First-principles data

ScAlB4 [P6/mmm], pH: 7
functional: a Pourbaix diagram (r2SCAN, with tabulated energies of ions and oxides)
driving force to decompose in water at pH 7 and 1.23 V: 6.94 eV per atom
share of its atoms other than O and H that dissolve or leave as gas at pH 7 and 1.23 V: 67 %
volume of the solids with oxygen that it turns into at pH 7 and 1.23 V, over its own: 1.4